| crystal | space group | system | lab value | theory | result |
|---|---|---|---|---|---|
| UK2O4 | Pbam | - | - | r2SCAN meta-GGA | magnetic moment 0.00 μB/atom |
| CoLiPO4 | Pc | - | - | PBE+U | density 3.04 g/cm³ |
| NaAcBi2Te | P4/nmm | - | - | r2SCAN+rVV10 | density 8.25 g/cm³; energy above competing phases 5 meV/atom; cohesive energy 3.53 eV/atom; states at Fermi level 0.36 per eV per atom |
| hexagonal Na3P | P63/mmc | biaxial ε∥ = +1%, (0001) plane | - | r2SCAN meta-GGA | energy relative to the unstrained cell 1.008 meV/atom; mean in-plane stress, positive in tension 0.717 GPa |
| antifluorite Ag2Te | Fm-3m | - | density 8 g/cm³ (β, cubic, X-ray); Ag2Te (P21/c): cohesive energy 2.82 eV per atom (heats of formation) | DFT (PBE) | density 7.46 g/cm³; energy above competing phases 34 meV/atom; cohesive energy 2.51 eV/atom; states at Fermi level 0.02 per eV per atom |
| Al2PbO4 | Ama2 | - | - | DFT (PBE) | formation energy -2.47 eV/atom |
| hexagonal BiNa3 | P63/mmc | - | - | DFT (PBEsol) | volume 30.4 Å³/atom |
| LuMn2Si2 | I4/mmm | - | - | DFT (PBE) | density 7.46 g/cm³; energy above competing phases -74 meV/atom; cohesive energy 4.82 eV/atom; states at Fermi level 0.48 per eV per atom |
| BaPtS2 | Cmcm | - | - | r2SCAN+rVV10 | density 6.47 g/cm³; energy above competing phases 76 meV/atom; cohesive energy 5.04 eV/atom |
| Cd5B3O9F | Cm | - | - | r2SCAN meta-GGA | electronic permittivity by r2SCAN 3.42 |
| ZnO | F-43m | - | ZnO (phase not stated): electron mass 0.24 m_e (single crystal, bare mass, magnetic field perpendicular to c, cyclotron resonance) | DFT (PBEsol) | electron effective mass 0.12 m_e |
| Co2CaGe2 | I4/mmm | - | a = 4, c = 10.33 Å | DFT (PBEsol) | density 6.432 g/cm³; mean distance to the nearest neighbour 2.459 Å; lattice constant a 3.916 Å; lattice constant c 10.21 Å; mean distance from the Co site to its 4 nearest neighbours 2.305 Å |
| In3STe2 | P-3m1 | - | - | DFT (PBE) | volume 27.9 Å³/atom |
| CdPd2Ra2 | Immm | - | - | r2SCAN meta-GGA | magnetic moment 0.00 μB/atom |
| brucite Mg(OH)2 | P-3m1 | no spin | Mg(OH)2 (P-3m1): formation enthalpy -924.54 kJ/mol (298.15 K) | r2SCAN+rVV10 | formation energy -1.91 eV/atom |
| Zn2Mg3O5 | R-3m | - | - | DFT (PBE) | volume 9.8 Å³/atom |